DFT results

DyAl3Cl12 [P3112] was studied in r2SCAN+rVV10, where its volume per atom equals 29.5 Å³ per atom. In experiments on it, the volume is 31.05 Å³/atom (diffraction).